First-principles data

Calculations on Cu(001) on Sr-ended SrSnO3(010) (orthorhombic perovskite structure) with r²SCAN+rVV10 with HSE06 band edges yield an n-type Schottky barrier of 0.575 eV. Calculations on BaSrCa4P2As2 in I4mm, tetragonal with PET-OMAD-S+D3(BJ) (machine-learned potential) yield a lowest Γ-point phonon frequency excluding acoustic modes (imaginary reported as negative) of -30.63 1/cm. With r²SCAN, we obtain for Ta14NbV in Cmmm a tantalum 5d density of states at the Fermi energy per eV per tantalum atom of 0.98, a niobium 4d density of states at the Fermi energy per eV per niobium atom of 0.92 and a vanadium 3d density of states at the Fermi energy per eV per vanadium atom of 1.06. With DFT-LDA, we obtain for rock-salt indium nitride an average volume per atom of 12.4 Å³ per atom. Experimentally, InN (P63mc) has a volume of 15.39 Å³/atom (diffraction). With r²SCAN, we obtain for MgSn(AsO4)2 in C2/m, monoclinic a specific heat at constant volume at 298 K of 0.505 J g⁻¹ K⁻¹. Calculations on PdAuSe2 in R-3m, rhombohedral with r²SCAN yield a plasma frequency of 3.93 eV, a vF,rms of 5.26 ×10⁵ m/s, a product of electrical resistivity ρ and carrier mean free path λ of 17.6 ×10⁻¹⁶ Ω m², a lowest plasma frequency ωp of 3.52 eV, a highest plasma frequency ωp in any direction of 4.64 eV and a resistivity scaling figure of merit ρλ for the best axis of 12.1 ×10⁻¹⁶ Ω m². With GGA-PBEsol, we obtain for Mn2RhSe4 in C2/m, monoclinic (parallel spins) an average volume per atom of 17.3 Å³ per atom. Calculations on CB electrons in NaSmSe2 in R-3m, rhombohedral with r²SCAN + spin-orbit coupling yield a Seebeck coefficient at 900 K and a carrier concentration of 1e+18 cm⁻³ of -670 μV K⁻¹, a Seebeck coefficient at 900 K and a carrier concentration of 1e+19 cm⁻³ of -472 μV K⁻¹, a Seebeck coefficient at 900 K and a carrier concentration of 1e+20 cm⁻³ of -277 μV K⁻¹ and a Seebeck coefficient at 900 K and a carrier concentration of 1e+21 cm⁻³ of -112 μV K⁻¹. With r²SCAN, we obtain for Hf3TiC2As2 in P3m1, trigonal a bare conduction-electron plasma energy Ep of 4.23 eV, a minimum unscreened plasma energy over polarizations of 2.31 eV, a lowest bulk plasmon energy of 20.36 eV, a solar absorptance of an opaque sample of 52 %, a visible light transmission (VLT) through a 10 nm film of 31 % and a spectral width of the indefinite-permittivity range of 0.37 eV. With r²SCAN, we obtain for FeGeOTe in P2_12_12_1, orthorhombic a number of 2p electrons per oxygen atom in filled states of 5.1, a VBM-referenced center of mass of the occupied O 2p partial DOS of -5.60 eV, a number of 5s electrons per tellurium atom in filled states of 1.8, a VBM-referenced center of mass of the occupied Te 5s partial DOS of -11.51 eV, a number of 5p electrons per tellurium atom in filled states of 4.5 and a VBM-referenced center of mass of the occupied Te 5p partial DOS of -2.94 eV. Calculations on Na(110) on GaSb(110) with r²SCAN+rVV10 (remark: this method failed a lab check: work of separation) yield a W_sep of 0.978 J/m2. With r²SCAN+rVV10, we obtain for C18H36N8O8S2 in P-1 an average volume of carbon atoms by Bader partitioning of 6.9 Å3, an average volume of hydrogen atoms by Bader partitioning of 4.6 Å3, an average volume of oxygen atoms by Bader partitioning of 16.7 Å3, an average volume of nitrogen atoms by Bader partitioning of 15.3 Å3 and an average volume of sulfur atoms by Bader partitioning of 28.4 Å3. Calculations on HfTi3C2As2 in P3m1, trigonal with r²SCAN yield a B0 of 178 GPa. With r²SCAN, we obtain for WFe2Pt in P4/mmm, tetragonal a tungsten 5d density of states at the Fermi energy per eV per tungsten atom of 0.86, an iron 3d density of states at the Fermi energy per eV per iron atom of 0.55 and a platinum 5d density of states at the Fermi energy per eV per platinum atom of 0.33. With r²SCAN, we obtain for Y2Au3Sn in Pmm2 a Fermi-level DOS including spin-orbit effects of 0.43 per eV per atom. With r²SCAN, we obtain for beta′-molybdenum trioxide (shear strain of +4.5% between the [010] and [001] directions) (remark: doubtful: the cell may not be fully relaxed) a static dielectric constant κ of 86.8. When unstrained MoO3 (Pnma) is measured, the static permittivity is 17 (at 1 kHz). With r²SCAN, we obtain for Ni5Se8 in F-43m, cubic a bare conduction-electron plasma energy Ep of 2.93 eV, a lowest bulk plasmon energy of 5.26 eV, a −ε1/ε2 at 633 nm of 0.19, a solar absorptance of an opaque sample of 43 %, a visible light transmission (VLT) through a 10 nm film of 30 % and an interband ε2 averaged over 800–2500 nm of 37. Calculations on the (100) face of BeZn3S4 in I-42m, tetragonal (10.5 Å slab) with r²SCAN+rVV10 yield a surface EA of 4.98 eV. Calculations on chalcopyrite lithium gallium telluride (gap: HSE06, wavelength: 589, thickness: 500) with r²SCAN with independent particles and HSE06's gap, at 589 nm yield a refractive index n at 589 nm (below the direct band gap) of 2.88 and a birefringence at 589 nm (if below the direct band gap) of 0.072. With RPA@PBEsol, we obtain for Co2MnFe in P4/mmm, tetragonal (remark: doubtful: it includes the strain energy of another functional's geometry) a mixing enthalpy with respect to Pm-3m CoFe and Pm-3m CoMn of -34.41 meV/atom. With r²SCAN+rVV10, we obtain for Cu3AlP2 in P4_2/mcm, tetragonal a magnetic moment of 0.00 μB/atom. With r²SCAN+rVV10, we obtain for CsPdUS3 in Cmcm, orthorhombic a conduction-band density-of-states effective mass of 13 m_0, a conduction band effective density of states Nc at room temperature of 1.2e+21 cm⁻³, an energy separation to the next conduction band of the same spin of 0.00 eV, an effective mass of holes of 2.2 m_0, a mdh* of 6.2 m_0 and a 300 K effective density of valence-band states NV of 3.8e+20 cm⁻³. Calculations on a phosphorus-for-silicon substitution (P(Si)) in Mg2GeSiN4 in Pmn2_1, orthorhombic with r²SCAN with HSE06 band edges yield an unpaired electron number in the q = +1 state of 0.00, an unpaired electron number in the q = 0 state of 1 and an unpaired electron number in the q = -1 state of 0.00. Calculations on Y4Rh3Pt in P4/mmm, tetragonal (+2% equibiaxial strain in (110)) with GGA-PBEsol yield an average volume per atom of 20.0 Å³ per atom. With r²SCAN, we obtain for TaNb2Ir in P4_2/mmc, tetragonal a shear modulus of 119 GPa, a Young's modulus E of 307 GPa, a negative ratio of transverse to axial strain of 0.29, a ρ_calc of 13.6 g/cm^3, a hydrostatic bulk modulus of 242 GPa and a universal anisotropy factor AU of 0.50. With HSE, we obtain for the (001) face of Pd2Ag5 in C2/c, monoclinic (7.3 Å slab) (remark: doubtful: it includes the strain energy of another functional's geometry) a surface energy per unit area of 1.12 J/m2. Calculations on Ag2Te2O7 in Imma (+1.5% biaxial strain in the (001) plane) with r²SCAN (remark: doubtful) yield an E_strain of 3.797 meV/atom. Calculations on lithium hexafluorotitanate (Li2TiF6) in P-31m, trigonal with PET-MAD-S 1.6+D3(BJ) (machine-learned potential) yield a lowest Γ-point phonon frequency excluding acoustic modes (imaginary reported as negative) of 177.8 1/cm, an orientation-averaged phonon thermal conductivity at room temperature of 4.320 W/m-K, a κ_lat ⊥ c at room temperature of 3.721 W/m-K, a lattice thermal conductivity in the c direction at room temperature of 5.517 W/m-K and an average κL at room temperature (isotopically pure) of 4.336 W/m-K. Calculations on the (001) face of Ca3TaN3 in Cmcm, orthorhombic (7.6 Å slab) with HSE yield a calculated energy band gap of 0.46 eV. With r²SCAN, we obtain for Y4NiAg3 in P4/mmm, tetragonal an imaginary part of the interband dielectric function at 3 eV of 6.0 and an imaginary part of the interband dielectric function at 5 eV of 6.7. Calculations on C5H9N3 in P2_12_12_1, orthorhombic with r²SCAN+rVV10 yield an average volume per atom of 8.0 Å³ per atom. Experiment gives it a volume of 8.46 Å³/atom (120 K, diffraction). Calculations on MgIn8Sn2 in C2/m with r²SCAN yield a perceptual lightness L* of 91, a redness (a*) of 0.00, a CIELAB yellow-blue coordinate b* of 0.00 and a C*ab of 0.00.